Cr₃Ta₉S₁₆ (P-3m1) was studied in HSE, where its calculated band gap equals 0.00 eV.

Within r²SCAN, parahopeite (Zn₃(PO₄)₂·4H₂O) is found to have a calculated band gap of 4.70 eV.

Within r²SCAN, delta-TiH₂ is found to have a calculated band gap of 0.00 eV. When TiH2 (Fm-3m) is measured, the band gap is 0 eV (metallic, no gap).

AcMn₂PaO₈ (I-4) was studied in r²SCAN+U, where its calculated band gap equals 1.52 eV.

InGa₆Sn (Amm2) was studied in r²SCAN, where its calculated band gap equals 0.00 eV.

Y₅Pd₂Te₂ (Cmce) was studied in r²SCAN, where its calculated band gap equals 0.00 eV.

MnCo₂Sn (Fm-3m) (+1.5% biaxial strain in (111), no Poisson relaxation) was studied in HSE, where its calculated band gap equals 0.00 eV.

beta-HfMo2O8 (C2/c) (-3% uniaxial strain along [100]) was studied in GGA-PBEsol, where its calculated band gap equals 2.92 eV.

theta-Al₂O₃ was studied in HSE, where its calculated band gap equals 6.57 eV. Experiment gives it a band gap of 7.4 eV (θ).

Within HSE, MnAuTe₄ (C2/m) is found to have a calculated band gap of 0.00 eV.

Sc₂AsO₂ (I4/mmm) was studied in HSE, where its calculated band gap equals 0.00 eV.

Within HSE, suolunite (Ca₂Si₂O₅(OH)₂·H₂O) (Fdd2) is found to have a calculated band gap of 7.07 eV.

Na₂CuPS₄ (I-42m) was studied in DSH, where its calculated band gap equals 3.09 eV.

Within HSE, Ag4RuO5 (P-1) is found to have a calculated band gap of 1.21 eV.

Within r²SCAN+U, SrCoF₄ (I4₁/a) is found to have a calculated band gap of 4.65 eV.

Within r²SCAN+U, Fe₂TiO₅ (Cmc2₁) is found to have a calculated band gap of 2.69 eV. Experiment gives Fe2TiO5 (pseudobrookite, Cmcm) a band gap of 2.3 eV (single crystal, approximate value).

ordered NbCo₂Al₀.₅Ga₀.₅ (P4/mmm) (superlattice, 1/1 stacking) was studied in WC, where its calculated band gap equals 0.00 eV.

ordered Na₁.₅Li₁.₅SbF₆ (Ia-3d) was studied in rev-vdW-DF2, where its calculated band gap equals 3.97 eV.

PtGe (P2₁3) was studied in HSE, where its calculated band gap equals 0.00 eV. Experiment gives PtGe (Pnma) a band gap of 0 eV (a metal, no gap).

BiCu₁₆Hg₈Si₇Te₃₁I (Cm) was studied in HSEsol, where its calculated band gap equals 0.82 eV.

ScTaP₂ (P4/mmm) was studied in DFT-LDA, where its calculated band gap equals 0.00 eV.

Within HSE, BaRhF6 (R-3) is found to have a calculated band gap of 2.18 eV.

Sr₂NiReO₆ (I4/m) was studied in HSE, where its calculated band gap equals 0.84 eV.

high-pressure clinoenstatite (MgSiO₃) (biaxial ε∥ = -1.5%, (001) plane) was studied in SCAN0, where its calculated band gap equals 7.87 eV. In the lab, unstrained MgSiO3 (enstatite, Pbca) shows a band gap of 8.8 eV (300 K, normal-incidence specular reflectance).